Simulation summary

[GW (G₀W₀@PBE)] PbF4 (lead tetrafluoride) in I4/mmm, under an applied pressure of 8 GPa: computed smallest valence-to-conduction band gap at the same k-point = 3.768 eV
[DFT (PBE)] InAl2N3 (indium aluminum nitride) in I-4m2, keeping the GaAl2N3 lattice: computed smallest valence-to-conduction band gap at the same k-point = 2.237 eV
[GW (G₀W₀@PBE)] CsCl-type RbBr in Pm-3m, on the lattice of CsBr: computed smallest valence-to-conduction band gap at the same k-point = 6.242 eV; vs experiment: unstrained RbBr (Fm-3m): band gap 7.2 eV
[PBE0] Al2AsSb in P-4m2, under an applied pressure of 1 GPa: computed smallest valence-to-conduction band gap at the same k-point = 1.971 eV